Compound & Space group & Case & Functional & Remark & Formation energy per atom [eV per atom] & experiment \\
\hline
vaesite (NiS2) & - & - & MS2 & - & -0.4 & formation enthalpy -140 kJ/mol (298 K) \\
MgSnPAs & I2_12_12_1, orthorhombic & - & OFR2 & doubtful: it includes the strain energy of another functional's geometry & -0.3 & - \\
K2PmBiSe4 & P2/m & - & r2SCAN+rVV10 & - & -1.5 & - \\
Sr2Zn4Ga3Sn & P-4m2, tetragonal & - & DFT (LDA) & doubtful: it includes the strain energy of another functional's geometry & -0.4 & - \\
Cd5ZnSe3Te3 & P3m1, trigonal & - & DFT-PBEsol & - & -0.5 & - \\
Sc2Pt2Ga3Al & Cm & - & DFT-r2SCAN & - & -1.0 & - \\
InGa2AsPSb & Pmn2_1, orthorhombic & periodic 2/2 multilayer & DFT-PBEsol & - & -0.2 & - \\
Na2Os2O7 & Imma & - & DFT-r2SCAN & - & -1.4 & - \\
La3Pd3Au & C2/m, monoclinic & - & DFT-r2SCAN & - & -0.8 & - \\
Y2RuSi2 & P4/mbm, tetragonal & - & DFT-r2SCAN & - & -0.8 & - \\
ordered CdTe0.25Se0.75 & Pmm2, orthorhombic & - & r2SCAN+rVV10 & - & -0.7 & - \\
NaHoF4 & P4/nbm & - & r2SCAN0 & - & -4.1 & NaHoF4 (alloy, P-6): formation enthalpy -2308 kJ/mol (298 K, oxide melt solution calorimetry) \\
La2AuIn2 & C2/m, monoclinic & - & DFT-r2SCAN & - & -0.7 & - \\
Ir3Pt & P4/mmm, tetragonal & - & DFT-HSE06 & - & 0.0 & - \\
Pd2Cu3Zn & C2/m, monoclinic & - & DFT-r2SCAN & - & -0.2 & - \\
rock-salt HgSe & Fm-3m & - & DFT-r2SCAN & - & -0.1 & HgSe (sphalerite, F-43m): formation enthalpy -59.413 kJ/mol (298 K) \\
Hf3CN2 & P-3m1, trigonal & - & DFT-r2SCAN & - & -1.7 & - \\
LaPt6Ge3Si & P-6m2 & - & DFT-r2SCAN & - & -0.7 & - \\
SrGeO3 & Pm-3m, cubic & - & RPA@r2SCAN & - & -2.5 & - \\
PbCm2Si2S8 & Cc, monoclinic & - & DFT-r2SCAN & - & -1.4 & - \\
MoMnRhSi & F-43m, cubic & - & DFT-r2SCAN & - & -0.5 & - \\
SrRuO3 & P21/m & - & SCAN+rVV10 & - & -2.1 & - \\
TaSBr & F-43m & - & DFT-r2SCAN & - & -1.1 & - \\
CuZn4 & I4/m, tetragonal & - & DFT-r2SCAN & - & 0.0 & - \\
Cs5Bi2At & I4/mcm & - & r2SCAN+rVV10 & - & -0.8 & - \\
HgZn5Se3S3 & Pmm2, orthorhombic & - & DFT-r2SCAN & - & -0.8 & - \\
AlPSe3S & P1 & - & r2SCAN+rVV10 & - & -0.5 & - \\
CsV14S4 & P4/mmm, tetragonal & - & DFT-PBEsol & - & -0.5 & - \\
MgZr2N3 & C2/c, monoclinic & - & DFT-r2SCAN & - & -1.7 & - \\
cotunnite-type SnCl2 & Pnma & - & DFT-PBEsol & - & -1.0 & formation enthalpy -325.1 kJ/mol (298 K) \\
FeCo2Pt5 & Pbam, orthorhombic & - & DFT-r2SCAN & - & -0.2 & - \\
BaTaO3 & P4/mmm, tetragonal & - & DFT-r2SCAN & - & -3.1 & - \\